First-principles data

r2SCAN gives BaCa6 (C2/m) a V/N of 46 Å³/atom.
r2SCAN predicts that Zr2RuGe2 (P4/mbm) has a V/N of 17 Å³/atom.
r2SCAN predicts that LaMoGe3 (P6_3/mmc) has a V/N of 20 Å³/atom.
r2SCAN predicts that Fr3RbHg2F9 (P-3m1) has a V/N of 21 Å³/atom.
PBEsol predicts that diyttrium carbide (P6_3/mmc) has a V/N of 23 Å³/atom. Experimentally, Y2C (R-3m) has a volume of 22.71 Å³/atom (diffraction).
r2SCAN predicts that lead hydroxide (Cm) has a V/N of 12 Å³/atom.
optB88-vdW gives B2 CoAl (Pm-3m) a V/N of 12 Å³/atom.
r2SCAN predicts that ordered Sn0.125Ge0.125Si0.75 (Pmm2) (pressurized to 3 GPa) has a V/N of 21 Å³/atom.
r2SCAN gives AgCuCdSnSeS3 (P1) a V/N of 24 Å³/atom.
HSE06+D3 gives C6H11Cl3O2 (P2_1/c) (pressurized to 1 GPa) a V/N of 10 Å³/atom. In the lab, C6H11Cl3O2 (P21/c) at ambient pressure shows a volume of 10.42 Å³/atom (223 K, diffraction).
r2SCAN+rVV10 predicts that La5Au2N2 (Ima2) has a V/N of 27 Å³/atom.
r2SCAN predicts that BaNiSn (C2/m) has a V/N of 28 Å³/atom.
r2SCAN+D4 predicts that C6H6In2F2O4 (P-1) has a V/N of 11 Å³/atom.
PET-OMat-S (machine-learned potential) gives AcLaTl2Te3Se (C2/m) (Cm order with 42% unlike pairs) a V/N of 39 Å³/atom.
r2SCAN+SOC gives Zr2Zn3In (Pmm2) a V/N of 18 Å³/atom.
r2SCAN+rVV10 predicts that tin (P4_2/ncm) (non-spin-polarized) has a V/N of 36 Å³/atom. When Sn (I41/amd) is measured, the volume is 27.05 Å³/atom (diffraction).
r2SCAN gives Ag5AlF8 (I-4) a V/N of 16 Å³/atom.
rigid-ion Morse (force field) predicts that BaCaSn2O6 (P4/mmm) has a V/N of 13 Å³/atom.
r2SCAN predicts that Y3Ga3Al2 (Cmcm) has a V/N of 21 Å³/atom.
PBEsol predicts that NbS (P-6m2) has a V/N of 15 Å³/atom. Experiment gives it a volume of 15.55 Å³/atom (diffraction).
r2SCAN gives Cs2WF5 (P4/mmm) a V/N of 22 Å³/atom.
PBEsol predicts that Rb2PdO2 (Immm) has a V/N of 18 Å³/atom.
HSE06 gives ScSbV2O8 (P2) a V/N of 20 Å³/atom.
r2SCAN predicts that Ba8In8O19 (Cm) has a V/N of 17 Å³/atom.
r2SCAN predicts that ordered SrGa0.25Al0.75 (Pmm2) has a V/N of 33 Å³/atom.
r2SCAN gives ordered MgS0.2Se0.8 (Immm) a V/N of 20 Å³/atom.
r2SCAN gives tantalum monoxide (P-62m) a V/N of 12 Å³/atom. Measurements on TaO (Fm-3m) find a volume of 10.81 Å³/atom (diffraction).
HSE06 predicts that Ba2GdInSe5 (Cmc2_1) has a V/N of 31 Å³/atom. When it is measured, the volume is 29.57 Å³/atom (153 K, diffraction).
r2SCAN predicts that Hf2Mo (I4/mmm) has a V/N of 20 Å³/atom.
MACE-MPA-0+D3(BJ) (machine-learned potential) predicts that SrBi2SnO6 (R3) (pressurized to 4 GPa) has a V/N of 15 Å³/atom.
r2SCAN gives C15 ZrCr2 (Fd-3m) a V/N of 15 Å³/atom. Experiment gives ZrCr2 (Fd-3m) a volume of 15.65 Å³/atom (diffraction).
r2SCAN+U+rVV10 gives KAg2MnCl6 (P1) a V/N of 24 Å³/atom.